Calculated properties

AgCu2SbS4 (space group Pmn2_1)
functional: r2SCANh
average volume per atom: 20.9 Å^3/atom

Ca6In5Ga (space group Cmmm)
functional: r²SCAN
average volume per atom: 27.6 Å^3/atom

TiAg2Al (space group Fm-3m)
functional: HSEsol
average volume per atom: 16.0 Å^3/atom

Hf3Al (space group Pmmn)
functional: GGA-PBEsol
average volume per atom: 19.9 Å^3/atom

thortveitite-type scandium disilicate
functional: r²SCAN
average volume per atom: 11.5 Å^3/atom
measured: volume = 11.47 Å³/atom (diffraction)

GaSnBiTe (space group R3m)
functional: r2SCAN+rVV10
average volume per atom: 34.0 Å^3/atom

InSbTe2 (space group Cm)
functional: PET-OMAD-S (machine-learned potential)
average volume per atom: 31.4 Å^3/atom

WAlAs (space group Fdd2)
functional: HSEsol
average volume per atom: 14.5 Å^3/atom

ErCo4B (space group P6/mmm)
functional: r²SCAN
average volume per atom: 12.1 Å^3/atom

LiTi4N5 (space group I4/m)
functional: GGA-PBEsol
average volume per atom: 9.1 Å^3/atom

La2RuN3 (space group Immm)
functional: r²SCAN
average volume per atom: 15.5 Å^3/atom

CsScS2 (space group R3m)
functional: r²SCAN
average volume per atom: 26.0 Å^3/atom

Ba2SrWO6 (space group P21/c)
functional: HSE
average volume per atom: 15.8 Å^3/atom

AgNbF6 (space group P4_2/mcm)
functional: r²SCAN
average volume per atom: 14.6 Å^3/atom

silver thiophosphate (space group I-42m)
functional: HSE
average volume per atom: 22.0 Å^3/atom
measured: Ag3PS4 (Pmn21): volume = 21.32 Å³/atom (diffraction)

RbAcS2 (space group R-3m)
functional: r2SCAN+rVV10
average volume per atom: 32.5 Å^3/atom

L12 CrPd3 (space group Pm-3m), +1.6% biaxial strain parallel to (001)
functional: HSE
remark: doubtful
average volume per atom: 15.0 Å^3/atom

K3Ag2AuAs2 (space group P2/c)
functional: GGA-PBEsol
average volume per atom: 26.8 Å^3/atom

Sr2La2CuTi3O12 (space group P4/mmm)
functional: r²SCAN
average volume per atom: 12.6 Å^3/atom

NpPu4O10 (space group I4/m)
functional: r²SCAN
average volume per atom: 13.2 Å^3/atom

LiAgPb2F6 (space group R-3)
functional: r²SCAN
average volume per atom: 14.7 Å^3/atom

SrMg2Ir4Si4 (space group I-42m), -1% uniaxial deformation along [100]
functional: GGA-PBEsol
average volume per atom: 17.7 Å^3/atom

Mg4GeSe5 (space group I4/m), +1% biaxial strain in the (001) plane
functional: MACE-MPA-0 (machine-learned potential)
average volume per atom: 21.7 Å^3/atom

Sr3Ca3GeO8 (space group C2/m), +1.5% biaxial strain parallel to (001)
functional: GGA-PBEsol
average volume per atom: 15.5 Å^3/atom

SbAs (space group R3m)
functional: r2SCAN0
average volume per atom: 26.8 Å^3/atom
measured: SbAs (R-3m): volume = 25.35 Å³/atom (diffraction)

Pu2PoO6 (space group P-3m1)
functional: r²SCAN
average volume per atom: 13.2 Å^3/atom

FeCoRh4Ga2 (space group P4/mmm)
functional: r²SCAN
average volume per atom: 13.2 Å^3/atom

V3CrIr4 (space group Cmmm)
functional: r²SCAN
average volume per atom: 13.7 Å^3/atom

Y3AlTe6 (space group R-3), at a pressure of 2 GPa
functional: GGA-PBEsol
average volume per atom: 29.4 Å^3/atom

La3Pd3Ge8 (space group C2/m)
functional: r²SCAN
average volume per atom: 21.0 Å^3/atom

hafnium silicon telluride (space group P4/nmm)
functional: vdW-DF-cx
average volume per atom: 21.2 Å^3/atom
measured: volume = 21.84 Å³/atom (diffraction)

CoNiTe4 (space group P2/m)
functional: rVV10
average volume per atom: 24.0 Å^3/atom